First-principles data

rhombohedral ordered Hf0.5Zr0.5C (R-3m, #166), at the lattice parameters of HfTiC2 / r2SCAN / calculated energy band gap: 0.00 eV
tetragonal RbAgTe (P4/nmm, #129) / HSE06 / calculated energy band gap: 1.66 eV
cubic double perovskite Ba2BiTaO6 / HSEsol / calculated energy band gap: 3.63 eV [experiment: Ba2BiTaO6 (R-3): band gap = 3.2 eV (film, 40 nm, optical absorption)]
rhombohedral CsBiS2 (R-3m, #166) / HSE06 / calculated energy band gap: 1.97 eV [experiment: CsBiS2 (β, CsSbS2 type, P21/c): band gap = 1.43 eV]
orthorhombic KInF4 (Cmc21, #36) / HSE06 / calculated energy band gap: 6.47 eV
tetragonal SrSnP (P4/nmm, #129) / HSE06 / calculated energy band gap: 0.00 eV [experiment: band gap = 0 eV (a metal, no gap)]
triclinic Lu(OH)Br2 (P-1, #2) / HSE06 / calculated energy band gap: 5.89 eV
hexagonal Au7P10I (P-62m, #189) / HSE06 / calculated energy band gap: 1.05 eV